Simulation summary

Formula; Space group; System; Method; Remark; Result; experiment
KBiW2O8; C2/c; -; r2SCAN meta-GGA; -; calculated band gap 3.10 eV; -
SrBr2; Pnma; -; r2SCAN meta-GGA; -; "shear modulus 10 GPa; Young's modulus 26 GPa"; -
Ti3N4; R-3m, no. 166; on the lattice of Zr3N4; r2SCAN meta-GGA; -; lowest optical phonon at the zone centre (negative if imaginary) -337.3 cm⁻¹; -
Pt3ScSr2Ge4; P-4m2, no. 115; -; r2SCAN meta-GGA; -; "interband ε2 (0.5 eV) 58; interband ε2 (0.75 eV) 38; interband ε2 (1 eV) 26; interband ε2 (1.25 eV) 18; interband ε2 (1.5 eV) 15; interband ε2 (2 eV) 15"; -
CoNi2IrAl4; R-3m; 193Ir Mössbauer spectrum; r2SCAN meta-GGA; -; isomer shift against Ir metal (Ir) 0.32 mm/s; -
GaSe; P-6m2; Ga and Se on each other's sites, charge: 0; r²SCAN+rVV10; -; energy to exchange two nearby atoms 3.97 eV; -
Cr5W3; Amm2, no. 38; -; r2SCAN meta-GGA; -; calculated band gap 0.00 eV; -
C13H16S5; P21; -; r²SCAN+rVV10; -; "energy above hull 154 meV/atom; cohesive energy 4.50 eV/atom; density 1.54 g/cm³"; -
CrBa2N3; Cmcm, no. 63; -; HSE06 hybrid DFT; -; calculated least direct gap 1.30 eV; -
AgGaO5S; C2/c, no. 15; -; r2SCAN meta-GGA; -; volume 11.7 Å³/atom; -
AlV2N; P63/mmc, no. 194; on the lattice of Ti2AlN; r2SCAN meta-GGA; -; calculated band gap 0.00 eV; -
ZnAuPt2; Pmm2, no. 25; -; HSE06 hybrid DFT; -; "density of states within about 0.2 eV of the Fermi level 0.295 states/eV per atom; mean Fermi velocity 8.934 10⁵ m/s"; -
GaAsSSe3; P1, no. 1; -; PET-MAD-S 1.6 (machine-learned potential); -; energy of formation -0.31 eV/atom; -
PaTl2KF8; I-4m2, no. 119; -; r2SCAN meta-GGA; -; "energy above hull 6 meV/atom; cohesive energy 4.79 eV/atom; density 6.15 g/cm³; formation energy with spin-orbit coupling -3.227 eV/atom"; -
Ac5LaP6; C2/m, no. 12; -; r²SCAN+rVV10; -; "calculated least direct gap 0.41 eV; calculated band gap with spin-orbit coupling 0.21 eV"; -
monoclinic Li2SO4; -; -; r2SCAN meta-GGA; -; "highest phonon frequency 1227 cm-1; highest longitudinal phonon frequency at gamma 1227 cm-1; mean phonon frequency 507 cm-1; Debye temperature of the mean phonon frequency 973 K; widest phonon gap 330 cm-1; zero point energy 94.3 meV/atom"; -
Al3YO6; R-3, no. 148; -; DFT (PBEsol); -; volume 10.5 Å³/atom; -
Sc3YO6; Ia-3, no. 206; yttrium vacancy (VY), in the growth that favours it most; r²SCAN with HSE06 band edges; -; "formation energy with Fermi level at valence band top (charge +2) 4.25 eV; formation energy with Fermi level at valence band top (charge +1) 5.15 eV; formation energy with Fermi level at valence band top (charge 0) 6.28 eV; formation energy with Fermi level at valence band top (charge -2) 8.62 eV; formation energy with Fermi level at valence band top (charge -3) 10.37 eV"; -
ZnCu2SiS4; Pmn21, no. 31; at 2.5 GPa; r2SCAN meta-GGA; -; volume 17.4 Å³/atom; ZnCu2SiS4 (Pmn21) at ambient pressure: volume = 18.26 Å³/atom (296 K, diffraction)
In2SrBa2AsP3; Cm, no. 8; -; r2SCAN meta-GGA; -; calculated band gap 0.58 eV; -
Ag2Ca3; P4/mbm, no. 127; (100)-oriented surface, 12.0 Å film; r²SCAN+SOC; -; density of states within about 0.2 eV of the Fermi level 0.648 states/eV per atom; -
Ga5ScN6; P3m1, no. 156; -; DFT (PBEsol); -; static permittivity 11.2; -
BiZr2Y2Sb; I4mm, no. 107; -; r2SCAN meta-GGA; -; "density of states within about 0.4 eV of the Fermi level 0.900 states/eV per atom; energy relative to the Cmcm order -2.524 meV/atom"; -
V3K5Cl12; P-62m, no. 189; -; r²SCAN+U+rVV10; -; "field gradient Vzz (V) 3.00 ×10²¹ V/m²; field gradient's asymmetry (V) 0.31; quadrupole coupling size (V) 3.78 MHz; highest NQR line (V) 0.802 MHz"; -
HoNi4C4; P42/nmc; -; DFT (PBE); -; volume 9.5 Å³/atom; -
SrSeO4; Cmcm; -; r²SCAN shifted to the HSE06 gap; -; "onset of direct absorption at 1 per μm 6.81 eV; calculated onset above band gap 0.84 eV; onset of direct absorption at 10 per μm 7.15 eV; direct absorption at 589 nm 0.00 per μm; efficiency of an ideal solar cell 0.5 μm thick by direct absorption 0.0 %"; -
Ga2Pt2ZrSr; P-3m1, no. 164; -; r2SCAN meta-GGA; -; "reflectance (450 nm) 49 %; reflectance (550 nm) 43 %; reflectance (633 nm) 39 %; reflectance (650 nm) 41 %"; -
Ba2Pd(AsO4)2; C2/m; (001) surface, ending in O over O and Ba, from the bulk band edges; r2SCAN meta-GGA; -; surface electron affinity 3.53 eV; -
Zr6ON2; Pnnm, no. 58; (103)-oriented surface; r2SCAN meta-GGA; -; work function 3.16 eV; -
GaSr4P; Cmmm, no. 65; -; r2SCAN meta-GGA; -; net moment 0.06 μB/atom; -
AgAuF6; R-3, no. 148; -; DFT-LDA; -; volume 14.9 Å³/atom; -
AlFeLa2O6; I4/m, no. 87; +3% biaxial strain in the (001) plane; HSE06 hybrid DFT; "not the ground state; doubtful: two programs disagree under PBEsol"; "largest spin moment on one atom 4.125 μB; energy relative to the unstrained cell 18.89 meV/atom"; -